BaSb2Cl12 (P1) by r2SCAN+rVV10 → theoretical bandgap energy 1.78 eV
InGa3As4 (Pmm2), under biaxial strain of -1% in the (010) plane by HISS → theoretical bandgap energy 1.49 eV; vs expt.: In0.25Ga0.75As (alloy, F-43m): band gap = 1.18 eV (film, strained on GaAs, optical measurement)
Ti3Si5Ge (C2) by HSE12 → theoretical bandgap energy 0.00 eV
BiAlO3 (Pcca) by DFT-HSE06 → theoretical bandgap energy 3.50 eV
La4Ti3O12 (R-3), under biaxial strain of +0.8% in the (0001) plane by mBJ → theoretical bandgap energy 3.69 eV; vs expt.: La4Ti3O12 (R-3): optical gap = 3.9 eV (at an unstated temperature, from a diffuse-reflectance Tauc plot, on a powder)
zirconium dioxide (P4_2/nmc), under biaxial strain of -1% in the (100) plane by evGW0@PBEsol → theoretical bandgap energy 5.88 eV; vs expt.: unstrained ZrO2 (tetragonal, P42/nmc): band gap = 5.8 eV
TlNbO4 (P2/c) by HISS+SOC → theoretical bandgap energy 4.27 eV
TiFePt3 (C2/c) by DFT-r2SCAN → theoretical bandgap energy 0.00 eV
B2 MnPd, under biaxial strain of -2.4% in the (001) plane by DFT-HSE06 (remark: not the ground state) → theoretical bandgap energy 0.00 eV; vs expt.: unstrained MnPd (P4/mmm): band gap = 0 eV (metallic, no gap)
Sn2Pb7Si (Cm), pressurized to 2 GPa by DFT-PBEsol → theoretical bandgap energy 0.00 eV
TaRh (P4/nmm) by PBEsol+DMFT → theoretical bandgap energy 0.00 eV; vs expt.: TaRh (phase not stated): band gap = 0 eV (a metal, no gap)
yttrium oxytungstate (P2_12_12_1) by DFT-HSE06 → theoretical bandgap energy 4.98 eV
NiSnF6 (R-3), pressurized to 10 GPa by HSEsol → theoretical bandgap energy 5.28 eV
Cs2PS5 (P-1) by r2SCAN+rVV10 → theoretical bandgap energy 2.45 eV
Ti2Mo2Ru (I4/mmm) by DFT-HSE06 → theoretical bandgap energy 0.00 eV
Cu2Zn3 (R-3m), in the Pd2Zn3 lattice by HISS → theoretical bandgap energy 0.00 eV
Ca2Cu3AlGe4 (P-4m2) by LAK → theoretical bandgap energy 0.00 eV
titanium orthosilicate (F-43m), under biaxial strain of -1.5% in the (001) plane by PBE0 → theoretical bandgap energy 6.54 eV
Ba2Se3 (P-1), (0 1 0)-oriented surface, 14.7-Å-thick slab by HISS → theoretical bandgap energy 2.64 eV
Mg4Zn4S7Se (P3m1), under biaxial strain of -1.5% in the (10-10) plane by DFT-HSE06 → theoretical bandgap energy 3.14 eV
BaCuS3 (P2_1) by DFT-HSE06 → theoretical bandgap energy 0.00 eV
TlAg2RhCl8 (P2/m) by DFT-HSE06 → theoretical bandgap energy 1.30 eV
selenium disulfide (C2) by r2SCAN+rVV10 → theoretical bandgap energy 1.47 eV
Mg0.756Zn0.244Se (F-43m), statistically disordered mixed crystal by DFT-HSE06 → theoretical bandgap energy 3.30 eV